Computed values

| Compound | Space group | Case | Theory | Volume [Å³ per atom] | experiment |
|---|---|---|---|---|---|
| orthorhombic Cd3 K2 Te4 | Ibam | - | DFT-r2SCAN | 36.1 | - |
| palmierite-type Ba3Nb2O8 | R-3m | -0.5% biaxial strain in the (0001) plane | DFT-PBEsol | 16.9 | unstrained Ba3Nb2O8 (R-3m): volume = 17.29 Å³/atom (diffraction) |
| orthorhombic Ni3 Sc4 Si1 | Amm2 | - | DFT-r2SCAN | 16.9 | - |
| cubic Br6 Fr2 Pu1 | Fm-3m | - | r2SCAN+rVV10 | 37.4 | - |